Calculated properties

| Compound | Space group | measured | Theory | vib. entropy (50 K) [J/(mol K)] | vib. entropy (100 K) [J/(mol K)] | vib. entropy (200 K) [J/(mol K)] | vib. entropy (298 K) [J/(mol K)] | vib. entropy (600 K) [J/(mol K)] | vib. entropy (1000 K) [J/(mol K)] |
|---|---|---|---|---|---|---|---|---|---|
| NaMo2(PO4)3 | C2, monoclinic | - | r2SCAN+U | 22 | 81 | 205 | 311 | 554 | 763 |
| Cs2NaMnF6 | C2/m | - | r2SCAN+U | 42 | 113 | 232 | 316 | 480 | 605 |
| manganese sulfite (MnSO3) | R-3, rhombohedral | - | r2SCAN+U | 6.5 | 26.5 | 67.0 | 99.5 | 171.0 | 230.5 |
| marcasite-type ruthenium diantimonide (RuSb2) | - | - | r2SCAN meta-GGA | 8.1 | 31.5 | 72.0 | 99.3 | 150.3 | 188.1 |
| Sr2FeScO5 | Cmc2_1, orthorhombic | - | r2SCAN+U | 11.7 | 46.8 | 126.9 | 193.5 | 333.9 | 444.6 |
| ZnCrRhO4 | Imma | - | r2SCAN+U | 4.2 | 21.7 | 67.9 | 112.7 | 214.9 | 299.6 |
| farringtonite Mg3(PO4)2 | P21/c | standard entropy = 189.2 J/(mol K) (farringtonite, 298 K) | r2SCAN meta-GGA | 6 | 36 | 114 | 187 | 360 | 510 |
| AuCu3-type LaPd3 | - | - | r2SCAN meta-GGA | 24.4 | 70.8 | 132.4 | 170.8 | 240.0 | 290.8 |
| Tl2HgSnSe4 | I-42m, tetragonal | - | r2SCAN+rVV10 | 109.6 | 208.8 | 332.8 | 409.6 | 547.2 | 648.8 |
| double perovskite LiSr2ReO6 | I4/m, tetragonal | - | r2SCAN meta-GGA | 23 | 70 | 159 | 230 | 382 | 503 |
| ThSnI6 | P-31c, trigonal | - | r2SCAN+rVV10 | 124.8 | 237.6 | 368.0 | 446.4 | 584.8 | 686.4 |
| CuZnPtO4 | Imma | - | r2SCAN meta-GGA | 8.4 | 32.9 | 86.1 | 133.7 | 238.0 | 323.4 |
| BiGeF7 | P2_1, monoclinic | - | r2SCAN meta-GGA | 23.4 | 70.2 | 158.4 | 227.7 | 369.0 | 479.7 |
| Ir2TiAl | I4/mmm | - | r2SCAN meta-GGA | 11.6 | 38.0 | 86.4 | 121.2 | 187.6 | 238.0 |
| AgAl5Te8 | P-42m, tetragonal | - | r2SCAN+rVV10 | 98 | 224 | 410 | 536 | 771 | 948 |
| CaCu3Sn4O12 | Im-3, cubic | - | r2SCAN meta-GGA | 20 | 92 | 254 | 392 | 694 | 936 |
| Sm2OS2 | P2_1/c, monoclinic | - | r2SCAN meta-GGA | 13.5 | 45.0 | 102.5 | 144.5 | 226.5 | 289.0 |
| Ca2SeS | R-3m, rhombohedral | - | r2SCAN meta-GGA | 8.4 | 36.8 | 89.2 | 125.2 | 192.8 | 243.2 |
| MgNiO3 | R-3, rhombohedral | - | r2SCAN+U | 1.5 | 8.5 | 35.5 | 65.0 | 136.0 | 195.5 |
| B1 calcium polonide (CaPo) | - | - | r2SCAN+rVV10 | 16.8 | 39.6 | 70.2 | 89.2 | 123.6 | 149.0 |
| KTbGeS4 | P2_1, monoclinic | - | r2SCAN+rVV10 | 28.0 | 80.5 | 166.6 | 227.5 | 343.7 | 431.2 |
| CaIr2Ge2 | I4/mmm | - | r2SCAN meta-GGA | 16.0 | 54.5 | 120.5 | 166.0 | 250.5 | 313.5 |
| lithium hexafluoroarsenate (LiAsF6) | R-3, rhombohedral | standard entropy = 173.4 J/(mol K) (298.15 K, adiabatic calorimetry) | r2SCAN meta-GGA | 15.2 | 47.2 | 112.0 | 168.0 | 288.0 | 384.8 |
| Sr4N2S | Cmcm | - | r2SCAN meta-GGA | 24.5 | 78.4 | 167.3 | 228.9 | 345.8 | 434.0 |
| strontium chlorophosphate (Sr5(PO4)3Cl) | P6_3/m, hexagonal | - | r2SCAN meta-GGA | 38 | 139 | 319 | 458 | 756 | 1004 |
| CoSn-type NiIn | - | - | r2SCAN meta-GGA | 7.4 | 24.4 | 52.0 | 70.4 | 104.4 | 129.6 |
| CaFe2Si2 | I4/mmm | - | r2SCAN meta-GGA | 5.0 | 28.0 | 81.5 | 123.0 | 204.5 | 267.0 |
| CaCu2O3 | Pmmn, orthorhombic | - | r2SCAN meta-GGA | 9.0 | 33.6 | 87.6 | 132.0 | 225.6 | 299.4 |
| Ca4OCl6 | P6_3mc, hexagonal | - | r2SCAN meta-GGA | 33 | 114 | 255 | 353 | 537 | 675 |
| Sm2Zr2O7 | Fd-3m | - | r2SCAN meta-GGA | 23 | 70 | 167 | 248 | 416 | 551 |
| Ag2SnSiTe4 | Fmm2, orthorhombic | - | r2SCAN+rVV10 | 89.6 | 181.6 | 299.2 | 374.4 | 511.2 | 612.0 |
| BaCuCrTe3 | P2_1/m, monoclinic | - | r2SCAN+rVV10 | 40.8 | 106.2 | 196.2 | 253.2 | 356.4 | 432.6 |